Calculated properties

r2SCAN predicts that tetragonal Pd₄Pt₅Al₄ intermetallic in I4/m has an absorption cross section per particle volume (C_abs/V) for a small sphere immersed in water, 400 to 700 nm of 19 μm²/μm³ and an absorption cross section per particle volume (C_abs/V) for a small sphere immersed in water, 700 to 1350 nm of 4.3 μm²/μm³. r2SCAN predicts that tetragonal TiMn₄Pd₁₅ intermetallic in P4/mmm has a maximum spin moment within an atomic sphere of 4.18 Bohr magnetons. r2SCAN predicts that cubic FeRuRhSi (iron ruthenium rhodium silicide) in F-43m has an interband contribution to ε2 at 0.5 eV of 8.8, an interband contribution to ε2 at 0.75 eV of 11, an interband contribution to ε2 at 1 eV of 15, an interband contribution to ε2 at 1.25 eV of 14, an interband contribution to ε2 at 1.5 eV of 17 and an interband contribution to ε2 at 2 eV of 24. r2SCAN+U+rVV10 predicts that monoclinic FeAmI₆ (iron americium iodide) in C2/m has a cell volume per atom of 38.9 Å³ per atom. HSE06 predicts that CsCdBr3 in P63/mmc has a ΔEf of -1.47 eV/atom. As measured, CsCdBr3 (P63/mmc) has a formation enthalpy of -743 kJ/mol (powder, 298.1 K, solution calorimetry). r2SCAN+U gives orthorhombic Mg₁₄MnFeO₁₆ (magnesium manganese iron oxide) in Pmmm an average atomic basin volume of magnesium from Bader analysis of 4.5 Å^3, an average atomic basin volume of manganese from Bader analysis of 9.0 Å^3, an average atomic basin volume of iron from Bader analysis of 8.8 Å^3 and an average atomic basin volume of oxygen from Bader analysis of 13.9 Å^3. r2SCAN+U, with HSE06's ε∞ gives monoclinic CaLaFeMoO₆ in Pc a maximum thickness-extensional electromechanical coupling k_t² of 0.1 %, a maximum piezoelectric voltage constant g33 of 11.3 mV m/N, a maximum piezoelectric energy-harvesting FOM (e31,f)²/(ε_0ε_r) of 1.0 GPa and a maximum thickness-shear mode (TSM) coupling k² of 0.4 %. r2SCAN with spin–orbit coupling gives rhombohedral ScInSe₂ (scandium indium selenide) in R-3m (remark: The undoped crystal's own electrons and holes change the coefficient by 10 μV/K or more up to 10¹⁹ per cm³ at 600 K and up to 10¹⁹ at 900 K, and the second set's often at heavier doping and lower temperature too. Those values hang on the gap, and on giving electrons and holes the same relaxation time. r2SCAN usually makes a gap too narrow. HSE06 gives these bands a gap of 0.44 eV) a Sa (undoped, 600 K) of -28 uV/K, a Sa (undoped, 900 K) of -35 uV/K, an intrinsic Seebeck coefficient along the c axis at room temperature of 421 uV/K, an intrinsic Seebeck coefficient along the c axis at 600 K of 242 uV/K and an intrinsic Seebeck coefficient along the c axis at 900 K of 186 uV/K. HISS gives tetragonal UMn₂Ge₂ (uranium manganese germanide) in I4/mmm (+3.6% biaxial strain in the (001) plane) a DOS within ~0.2 eV of EF of 0.241 states/eV per atom, a spin polarisation of the electronic states near the Fermi level of -12.60 % and a largest single-site spin moment (m_max) of 4.261 Bohr magnetons. r2SCAN predicts that VPt9Zn2 in P4/mmm has an average atomic basin volume of vanadium from Bader analysis of 8.9 Å^3, an average atomic basin volume of platinum from Bader analysis of 16.5 Å^3 and an average atomic basin volume of zinc from Bader analysis of 9.8 Å^3. r2SCAN+rVV10 gives monoclinic Bi₂Te₂S in P2₁/m an elastic constant C44 of 15.1 GPa, an elastic constant C55 of 10.4 GPa, an elastic constant C66 of 12.2 GPa, an elastic constant C15 of -3.0 GPa, an elastic constant C25 of -2.1 GPa and an elastic constant C35 of 1.1 GPa. r2SCAN gives orthorhombic URe₂ intermetallic in Cmcm a μ0M of 0.35 T and a spin polarization at EF of 35 %. r2SCAN predicts that orthorhombic Cu₈ZnGe₂ (copper zinc germanide) in Immm has an interband contribution to ε2 at 0.5 eV of 104, an interband contribution to ε2 at 0.75 eV of 56, an interband contribution to ε2 at 1 eV of 46, an interband contribution to ε2 at 1.25 eV of 27, an interband contribution to ε2 at 1.5 eV of 15 and an interband contribution to ε2 at 2 eV of 7.2. r2SCAN gives TiNi4As2 in P42/mnm a Ti 3d partial density of states at the Fermi level per eV per Ti atom of 1.42, a Ni 3d partial density of states at the Fermi level per eV per Ni atom of 0.70, an As 4s partial density of states at the Fermi level per eV per As atom of 0.027 and an As 4p partial density of states at the Fermi level per eV per As atom of 0.23. PBEsol predicts that Ba3CoO6 in C2/m has a lowest optical phonon frequency at Γ (imaginary shown as negative) of 86.00 cm^-1. r2SCAN gives rhombohedral Be₃Hg₂SSe₄ in R3m a volumetric mass density of 6.141 g/cm³, a ⟨dNN⟩ of 2.294 Å, a lattice parameter a of 3.835 Å, a c of 49.42 Å and a ⟨dNN⟩ (Be site, 4-fold coordination) of 2.277 Å. RPA@r2SCAN gives LiZn2GaO4 in I-42m a ΔEf of -1.99 eV/atom. r2SCAN predicts that hexagonal Zr₅Pb₃Sn intermetallic in P6₃/mcm has an average net Bader charge per Zr atom of 1.10 e, an average net Bader charge per Pb atom of -1.46 e and an average net Bader charge per Sn atom of -1.11 e. r2SCAN predicts that Ca2Ir2Ge2B in C2/m has a cell volume per atom of 18.6 Å³ per atom. r2SCAN predicts that the (010) surface of CuCdVO4 in Cmcm has an Ead of H₂O on a metal(loid) cation of -0.86 eV, an Ead of NH₃ on a metal(loid) cation of -1.00 eV and a H₂O adsorption energy minus NH₃ adsorption energy on a metal/metalloid cation of 0.14 eV. HSE12s gives tetragonal ScNb₂Mn₃ intermetallic in P4/mmm (at 8 GPa) (remark: doubtful: the cells may be in different spin or electronic states, so their differences needn't come from the stated change) a lowest optical phonon frequency at Γ (imaginary shown as negative) of 91.63 cm^-1. r2SCAN+rVV10 gives monoclinic C₁₂H₁₃ClN₂O₄ in P2₁ an average net Bader charge per C atom of 0.33 e, an average net Bader charge per H atom of 0.32 e, an average net Bader charge per O atom of -1.26 e, an average net Bader charge per N atom of -1.36 e and an average net Bader charge per Cl atom of -0.28 e. r2SCAN gives tetragonal BaMg₉Rh₂ intermetallic in I4₁/amd an average net Bader charge per Ba atom of 1.10 e, an average net Bader charge per Mg atom of 1.03 e and an average net Bader charge per Rh atom of -5.20 e. r2SCAN+U predicts that monoclinic La₂NiGeO₆ in C2/m has an energy above the convex hull of 0.0 meV atom⁻¹ and a volumetric mass density of 7.13 g/cm³. r2SCAN gives trigonal Nb₄Mn₆NiBe intermetallic in P-3m1 a volumetric mass density of 7.58 g/cm³, an E_coh of 4.54 eV/atom and a total density of states (TDOS) at EF of 0.704 per eV per atom. r2SCAN predicts that orthorhombic Pt₂B (platinum boride) in Pnma has an optical dielectric constant (real part, 633 nm) of 2.1 and an ε″(633 nm) of 18. r2SCAN+rVV10 predicts that ZrSiTe4 in Cmc21 (at 300 K) has a lattice component of thermal conductivity (κl) of 4.3 W/(m K), an isotopically pure lattice thermal conductivity of 4.4 W/(m K), a κL at 100 nm grain size of 2.6 W/(m K), a lattice thermal diffusivity of 3.2 mm²/s, an isochoric heat capacity per unit volume of 1.34 MJ/(m³ K) and an anharmonic linewidth/frequency (heat-capacity-weighted, %) of 1.3. HSEsol predicts that triclinic AgBiCu₁₅Ga₈Al₇Te₃₂ in P1 has a theoretical band gap of 1.21 eV. r2SCAN gives orthorhombic YScIr intermetallic in Pnma a G of 19.0 GPa, a Young's modulus of elasticity of 53.4 GPa, a Poisson coefficient of 0.41, a volumetric mass density of 8.21 g/cm³, a bulk modulus B of 94.4 GPa and a Ranganathan–Ostoja-Starzewski anisotropy index of 1.7. r2SCAN predicts that NdNi2Al3 in P6/mmm (remark: 4f levels left out) has a theoretical band gap of 0.00 eV. r2SCAN+U gives rhombohedral PbCu₂MnCl₆ (lead copper manganese chloride) in R-3 a modulus of the Mn atomic spin moment with SO coupling of 4.49 Bohr magnetons. r2SCAN gives tetragonal AgHg₂GaS₄ (silver mercury gallium sulfide) in I-42m a frequency of the most intense IR-active phonon of 228 cm^-1, a maximum IR mode intensity of 1129 km/mol, a total infrared intensity of 2799 km/mol and a maximum polar LO phonon wavenumber of 347 cm^-1.